Task: estimate the HSE06 result for tetragonal MgBeF4 (I41/amd).
Answer: theoretical min. direct gap 10.26 eV, theoretical density 3.11 g/cm^3 and energy relative to the most stable decomposition products 57 meV per atom

Q: What does HSE06 give for Ba4PaRu3O12 (Cm)?
A: The theoretical min. direct gap is 1.68 eV.

Q: What does HSE06 give for monoclinic Bi2Te2Se (P21/m)?
A: The theoretical min. direct gap is 1.02 eV, the theoretical electronic band gap E_g with SOC included is 0.16 eV and the theoretical direct band gap with SOC is 0.37 eV.
Experiment gives Bi2Te2Se (kawazulite, rhombohedral tetradymite-type, R-3m) a band gap of 0.3 eV (single crystal, 295 K, infrared reflectance with Kramers-Kronig analysis).

Task: estimate the HSE06 result for C21H15NS2 (P-1).
Answer: theoretical min. direct gap 2.81 eV and theoretical electronic band gap E_g with SOC included 2.72 eV

Task: estimate the HSE06 result for monoclinic C8H13F2N3O3S (P21).
Answer: theoretical min. direct gap 4.12 eV and theoretical electronic band gap E_g with SOC included 4.12 eV

Q: What does G0W0 from HSE06 give for orthorhombic ScSI (Pmmn) (using the r2SCAN-rVV10 relaxed structure)?
A: The theoretical min. direct gap is 3.61 eV.

Task: estimate the HSE06 result for tetragonal CsRb2CdCl5 (I4/mcm).
Answer: theoretical min. direct gap 4.88 eV and theoretical electronic band gap E_g with SOC included 4.83 eV

Q: What does r2SCAN+U give for tetragonal Zn2Fe7O12 (I41/amd)?
A: The theoretical min. direct gap is 1.83 eV.

Q: What does GW (G0W0 from r2SCAN) give for rock-salt magnesium sulfide (Fm-3m)?
A: The theoretical min. direct gap is 5.70 eV, the renormalisation factor Z at the valence-band maximum is 0.79 and the QP weight at the CBM is 0.83.

Q: What does HSE06 give for trigonal Cs3GdV2O8 (P-3m1)?
A: The theoretical min. direct gap is 5.02 eV.

Q: What does GW (G0W0 from r2SCAN) give for trigonal Ba3P2O2S6 (P-3m1)?
A: The theoretical min. direct gap is 3.99 eV, the renormalisation factor Z at the valence-band maximum is 0.79, the QP weight at the CBM is 0.82, the theoretical electronic band gap E_g with SOC included is 3.99 eV and the theoretical direct band gap with SOC is 3.99 eV.

Q: What does r2SCAN give for trigonal RhRuF6 (P312)?
A: The theoretical min. direct gap is 0.82 eV.